Experimental results

compound, source, formation enthalpy [kJ/mol]
"Eu2O3 (C2/m, powder, 298.15 K)", experimental, -1650
"InAs (F-43m, 298 K)", experimental, -60
Al2Pt (Fm-3m), experimental, -252
"LiH (Fm-3m, 298 K)", experimental, -90.66
"HfB2 (P6/mmm, 298 K)", experimental, -319.6
"Ca2Ag7 (Cmcm, Yb2Ag7 type, orthorhombic)", experimental, -169.2
"KHCO2 (Cmcm, 298.15 K)", experimental, -679.7
"Co2FeGa (Fm-3m, powder, 298 K)", experimental, -103.2
"TiAl0.8Zn2.2 (Pm-3m, 300 K)", experimental, -120
YPd3 (Pm-3m), experimental, -316
"HfAl1.28Zn1.72 (Pm-3m, 300 K)", experimental, -171.2
LiCl (Fm-3m), experimental, -408.5
Nb3Pb (Pm-3n), experimental, -41.6
NiSi (Pnma), experimental, -86.3
"TlCuSe (P4/nmm, 298 K)", experimental, -81.37
"NiSb (P63/mmc, at 298 K, by direct synthesis calorimetry)", experimental, -70.6
"BaS (Fm-3m, 298 K)", experimental, -459
"CoS2 (Pa-3, 298 K)", experimental, -153.1
GdClO (P4/nmm), experimental, -981.5